{"compound": "Fe1 S1", "space_group": "C2/c, #15", "method": "r²SCAN", "mass density [g/cc]": 4.91, "energy relative to competing phases [meV per atom]": 80, "E_coh per atom [eV per atom]": 4.28, "lab value": "Fe1 S1 (phase not stated): density = 4.84 g/cm³ (293 K), cohesive energy = 792 kJ/mol (heats of formation)"}
{"compound": "Rb2LiCmCl6", "space_group": "Fm-3m, #225", "method": "r2SCAN+rVV10", "computed band gap E_g [eV]": 4.0}
{"compound": "Ag1 Bi1 In4 S8", "space_group": "R3m, #160", "method": "r²SCAN", "electron Fröhlich coupling constant": 0.668, "polaron binding energy for electrons [meV]": 22, "electron effective mass including polaronic renormalisation [m_e]": 0.27, "hole polaron coupling constant (Froehlich alpha)": 1.88, "binding energy of the hole polaron [meV]": 65, "hole-polaron mass m_pol [m_e]": 2.4}
{"compound": "Cd2 Np1 O6 Y1", "space_group": "R3, #146", "method": "r2SCAN+U", "formation energy relative to the convex hull [meV per atom]": 74, "mass density [g/cc]": 7.51}
{"compound": "Na2MgAlF7 weberite", "system": "V_F^0 (next to 2 Mg), 44-atom simulation cell", "method": "r²SCAN", "total spin magnetic moment of the cell [Bohr magnetons]": 1, "largest single-site spin moment (m_max) [Bohr magnetons]": 0.029}
{"compound": "C2 Pd1 Ti3", "space_group": "P6_3/mmc, #194", "method": "r²SCAN", "C11 [GPa]": 350, "C12 [GPa]": 119, "C13 [GPa]": 130, "C33 [GPa]": 319, "C44 [GPa]": 48.3}
{"compound": "P2 S6 Sn1", "space_group": "R3, #146", "method": "HSE06, with r2SCAN's spin-orbit correction", "computed band-gap energy (E_g) in the PV cell [eV]": 2.16, "lab value": "band gap = 2.3 eV (layered rhombohedral R3, single crystal, UV-Vis-NIR transmission)"}
{"compound": "Ba4Ag4Si2Te9", "space_group": "Pbam", "method": "r2SCAN+rVV10 shifted to the HSE06 gap", "a-axis refractive index at 589 nm": 3.49, "n_b(589 nm)": 3.53, "c-axis refractive index at 589 nm": 3.64}
{"compound": "CoTeI", "space_group": "P21/m", "system": "sheet, 1 layer", "method": "rev-vdW-DF2", "surface electron affinity χ [eV]": 4.4}
{"compound": "Bi1 H3 La2", "space_group": "C2/m, #12", "method": "r²SCAN", "electron effective mass in a direction tilted 10 degrees from the c axis [m_e]": 0.37, "m_e* perpendicular to that axis [m_e]": 0.85}
{"compound": "Al2 Se4 Te1", "space_group": "I4/m, #87", "method": "HSE", "computed band gap E_g [eV]": 2.2}
{"compound": "Bi3 Ir1", "space_group": "Im-3, #204", "method": "r2SCAN+rVV10", "principal EFG component V_zz at the Bi site [×10²¹ V/m²]": -35.7, "EFG asymmetry parameter η at the Bi site": 0.75, "magnitude of C_Q(Bi) [MHz]": 364, "max. NQR freq. (Bi) [MHz]": 57.8}
{"compound": "C9H11BrN2O4", "space_group": "P2_1, #4", "method": "r2SCAN+rVV10", "Bader volume averaged over C sites [Å^3]": 9.0, "Bader volume averaged over H sites [Å^3]": 4.9, "Bader volume averaged over O sites [Å^3]": 17.5, "Bader volume averaged over N sites [Å^3]": 9.8, "Bader volume averaged over Br sites [Å^3]": 40.7}
{"compound": "Cd1 Sc1 Te3 Tl1", "space_group": "P2_1/m, #11", "method": "r2SCAN+rVV10", "formation energy relative to the convex hull [meV per atom]": 50, "E_coh per atom [eV per atom]": 3.41, "mass density [g/cc]": 6.47, "spin-orbit-corrected formation energy per atom [eV per atom]": -0.812}
{"compound": "Mg1 Sr2 Zn6", "space_group": "P-3m1, #164", "method": "r²SCAN", "reflectivity at 450 nm [%]": 68, "reflectivity at 550 nm [%]": 74, "reflectivity at 633 nm [%]": 78, "reflectivity at 650 nm [%]": 78}
{"compound": "Al2 Ba3 Zn9", "space_group": "Immm, #71", "method": "r²SCAN", "L* (CIELAB colour)": 82, "redness (a*)": 2, "CIELAB b*": 0.00, "C* (CIELAB color)": 2}